DFT results

compound & space group & system & method & remark & net magnetic moment [μB per atom] & experiment \\
\hline
Ca3Ga2Si3O12 & Ia-3d & - & r²SCAN+rVV10 & - & 0.0 & - \\
nickel(II) pyrovanadate (Ni2V2O7) & P2_1/c, #14 & - & r²SCAN+U & the magnetic order is undecided & 0.0 & - \\
Ni2Mo3O8 & P63mc & +1% biaxial strain in the (0001) plane & PBEsol & doubtful: this method may have relaxed the cell to another structure than the given one & 0.3 & - \\
Ni3Co & P63/mmc & - & HISS & doubtful: the run may have ended in a false, metastable or unconverged electronic or spin state & 1.1 & Ni3Co (alloy, Fm-3m): saturation moment per atom = 0.9625 μB (magnetic induction) \\